{"formula": "triclinic SrZnNi(PO4)2", "sg": "P-1", "case": "(001) slab, terminated by Sr over O, from the bulk band edges", "xc": "r2SCAN+U", "surface ionization potential [eV]": 5.3}
{"formula": "monoclinic Zn4MnOS4", "sg": "Cm", "xc": "DFT (r2SCAN)", "electric field gradient V_zz at Mn [×10²¹ V/m²]": -1.62, "EFG asymmetry parameter η at the Mn site": 0.31, "unsigned quadrupole coupling constant (QCC) of Mn [MHz]": 12.9, "maximum manganese nuclear quadrupole resonance (NQR) frequency [MHz]": 3.80, "electric field gradient V_zz at O [×10²¹ V/m²]": -3.47, "EFG asymmetry parameter η at the O site": 0.52}
{"formula": "BaSrSiO4", "sg": "P212121", "xc": "r2SCAN shifted to the HSE06 gap", "threshold energy for direct absorption of 1 per micrometer [eV]": 6.89, "calculated E_onset − E_g [eV]": 0.26, "threshold energy for direct absorption of 10 per micrometer [eV]": 7.28, "α_direct at λ = 589 nm [per μm]": 0.00, "ideal solar conversion efficiency of a 0.5 micron thick PV cell without phonon-assisted absorption [%]": 0.0}
{"formula": "LaTa4Ge2", "sg": "Cmmm", "xc": "DFT (r2SCAN)", "DOS(E_F) [per eV per atom]": 0.59}
{"formula": "Ca3Ga5", "sg": "Cmcm", "xc": "DFT (r2SCAN)", "remark": "metallic, and in good metals electrons carry most of the heat", "electronic heat conductivity λ_e at room temperature by the Wiedemann–Franz–Lorenz law [W/m·K]": 22, "B/G": 1.33, "longitudinal wave speed c_L [km/s]": 4.91, "transverse sound velocity [km/s]": 3.01, "average acoustic velocity [km/s]": 3.32, "Debye temperature θ_D [K]": 352, "κ_ph,min [W/m·K]": 0.77}
{"formula": "tetragonal La8Si5As", "sg": "I-4", "xc": "DFT (r2SCAN)", "DOS(E_F) [per eV per atom]": 0.81}
{"formula": "monoclinic KTi5Se8", "sg": "C2/m", "xc": "DFT (r2SCAN)", "net magnetization [Bohr magnetons per atom]": 0.0}
{"formula": "CaGa2Te4", "sg": "Cccm", "case": "at 300 K", "xc": "r2SCAN+rVV10", "median free path ℓ of the phonons that carry heat [nm]": 21, "median group speed of heat-conducting phonon modes [km/s]": 1.8, "median heat-carrier lifetime [ps]": 11}
{"formula": "hexagonal Y9C", "sg": "P6_3/mmc", "xc": "DFT (r2SCAN)", "remark": "the magnetic order is undecided", "largest local moment [Bohr magnetons]": 0.43, "magnetisation μ_0M [T]": 0.23, "unsigned degree of spin polarisation at E_F [%]": 40, "ferromagnetic stabilization energy relative to the lowest competing magnetic order [meV per magnetic atom]": 3}
{"formula": "tetragonal Ca5Ag4Ge", "sg": "P4/mmm", "xc": "DFT (r2SCAN)", "shear modulus G [GPa]": 19.9, "elastic modulus (E) [GPa]": 51.5, "Poisson's ratio": 0.30, "D_calc [g/cm3]": 4.73, "K [GPa]": 42.0, "elastic anisotropy index Aᵁ": 0.28}
{"formula": "Li3N-type sodium nitride", "xc": "DFT (r2SCAN)", "atomic volume [Å3/atom]": 20, "observed": "Na3N (Pm-3m): volume = 26.37 Å³/atom (293 K, diffraction)"}
{"formula": "hexagonal VB2 (10-12)/D0a Cu3Al (001) junction", "xc": "r2SCAN+rVV10", "separation work [J/m²]": 3.25, "closest atomic contact across the interface [Å]": 2.09, "work function difference (VB2 minus Cu3Al) [eV]": -0.97}
{"formula": "Sr2MnO3Cl", "sg": "P4/nmm", "case": "(100) surface, 3.9 Å film", "xc": "DFT-PBEsol", "work function [eV]": 3.8}
{"formula": "monoclinic FePtSb6", "sg": "C2/m", "xc": "r2SCAN+rVV10 shifted to the HSE06 gap", "calculated E_onset − E_g [eV]": 0.30, "threshold energy for direct absorption of 10 per micrometer [eV]": 1.39, "α_direct at λ = 589 nm [per μm]": 48, "ideal solar conversion efficiency of a 0.5 micron thick PV cell without phonon-assisted absorption [%]": 10.2}
{"formula": "hexagonal ScTiCu", "sg": "P-62m", "xc": "DFT (r2SCAN)", "formation energy from the elements [eV/atom]": -0.1}
{"formula": "monoclinic CuMgMn3O8", "sg": "C2/m", "xc": "r2SCAN+U", "hull distance [meV/atom]": 48, "D_calc [g/cm3]": 4.43}